DFT-PBEsol predicts that Mn2Pd3Au6 (C2/m, #12) has a lattice constant a of 8.969 Å, a lattice constant b of 3.970 Å, a lattice constant c of 10.21 Å, a density of 15.27 g/cm³, a mean distance to the nearest neighbour of 2.789 Å and a β of the conventional cell of 105.4 °.
SCAN gives Nb5Si3 (I4/mcm, #140) a lattice constant a of 6.579 Å and a lattice constant c of 11.861 Å. When it is measured, a = 6.57, c = 11.881 Å (tetragonal).
DFT-HSE06 predicts that RhGa3 (P42/mnm) has a lattice constant a of 6.486 Å and a lattice constant c of 6.594 Å. Experiment gives it a = 6.481, c = 6.527 Å (powder XRD).
DFT-HSE06 gives Fr3Ag3Sb2 (R-3m) a lattice constant a of 6.900 Å, a lattice constant c of 23.45 Å, a density of 6.368 g/cm³, a mean distance to the nearest neighbour of 3.221 Å and a mean distance from Ag to its 2 nearest neighbours of 2.711 Å.
AM05 gives trigonal SrGe2 a lattice constant a of 4.112 Å and a lattice constant c of 5.085 Å. When it is measured, a = 4.104, c = 5.165 Å (experimental value quoted from Evers et al.).
r2SCAN+D4 predicts that trirutile MgTa2O6 has a lattice constant a of 4.714 Å and a lattice constant c of 9.179 Å. Experiment gives it a = 4.713, c = 9.187 Å (trirutile).
DFT-r2SCAN gives Cs2KNiF6 (Fm-3m, #225) a lattice constant a of 8.910 Å, a density of 4.485 g/cm³ and a mean distance to the nearest neighbour of 2.211 Å. Experimentally, it has a = 8.93 Å (powder).
DFT-r2SCAN predicts that RbSbV2O6 (I-42m, #121) has a lattice constant a of 5.421 Å, a lattice constant c of 7.757 Å, a density of 5.902 g/cm³, a mean distance to the nearest neighbour of 2.058 Å, a shortest distance from Rb to its first shell of neighbours of 2.639 Å and a longest distance from Rb to its first shell of neighbours of 2.867 Å.